First-principles data

Re2Y(10-12) surface (No. 194)
functional: DFT-r2SCAN
γ_surf: 2.39 J/m2

Hf3NbO8 (P-4m2), -2.25% biaxial strain in the (001) plane, other dimensions held
functional: DFT-PBEsol
calculated band gap: 0.00 eV

SrHgSn (P63mc), pH: 7
functional: a Pourbaix diagram (r²SCAN, with tabulated energies of ions and oxides)
ΔG_pbx (pH 7, 1.23 V): 4.00 eV atom⁻¹
mole fraction of constituent elements other than O and H leached or evolved as gas at 1.23 V, pH 7: 67 %
Pilling–Bedworth ratio for the O-containing solids formed at pH 7 and 1.23 V: 0.4

Sb4SeSn5 (No. 139)
functional: r²SCAN+rVV10
abs. cross section per particle volume (small sphere in water, 400–700 nm): 7.7 μm²/μm³
abs. cross section per particle volume (small sphere in water, 700–1350 nm): 2.4 μm²/μm³